First-principles data

1. WPt5Zn4 (P4/mmm, No. 123): r²SCAN volume per atom 14.4 Å³/atom
2. Sc5Bi4Te (I4/m, No. 87): r2SCAN+rVV10 volume per atom 26.4 Å³/atom
3. Tl2MnSnTe4 (I-42m, No. 121): CAM-B3LYP volume per atom 35.8 Å³/atom; vs measured: volume = 31.72 Å³/atom (175 K, diffraction)
4. MgSi5 (P-6m2): r2SCAN+rVV10 volume per atom 15.0 Å³/atom
5. NaLiBaSnO4 (I-4, No. 82): GGA-PBEsol volume per atom 14.7 Å³/atom
6. SbGaTe3 (P21/m, No. 11): rVV10 volume per atom 34.0 Å³/atom
7. TiZnIn (P63/mmc, No. 194): r²SCAN volume per atom 17.7 Å³/atom
8. La6C3F2 (C2/m, No. 12): r²SCAN volume per atom 21.7 Å³/atom
9. La5Zn2Al (I4/mcm, No. 140): r²SCAN volume per atom 29.7 Å³/atom
10. MgHgZnCdTe4 (Cm, No. 8), (010) in-plane biaxial strain of -2%: GGA-PBEsol volume per atom 31.8 Å³/atom
11. GaAlP2 (P-4m2, No. 115), (001) in-plane biaxial strain of -0.5%: TPSS volume per atom 20.5 Å³/atom
12. Ca2Al4Se3S5 (P1, No. 1): r²SCAN volume per atom 23.3 Å³/atom
13. HfSnF6 (Fm-3m, No. 225): r²SCAN volume per atom 21.3 Å³/atom
14. CuMn5(PO4)6 (P1, No. 1): r2SCAN+U volume per atom 11.9 Å³/atom
15. Rb2Li2ZrTe4 (C222, No. 21): GGA-PBEsol volume per atom 34.6 Å³/atom
16. Ge3Sc2Se3Te3 (R3m, No. 160): r2SCAN+rVV10 volume per atom 26.4 Å³/atom